For beryllium, the ionization energy is 900 kJ/mol.

The element osmium has an ionization energy of 814 kJ/mol.

Tables give the ionization energy of phosphorus as 1012 kJ/mol.

What is the ionization energy of holmium? It is 581 kJ/mol.

Europium has an ionization energy of 547 kJ/mol.

What is the ionization energy of zirconium? It is 640 kJ/mol.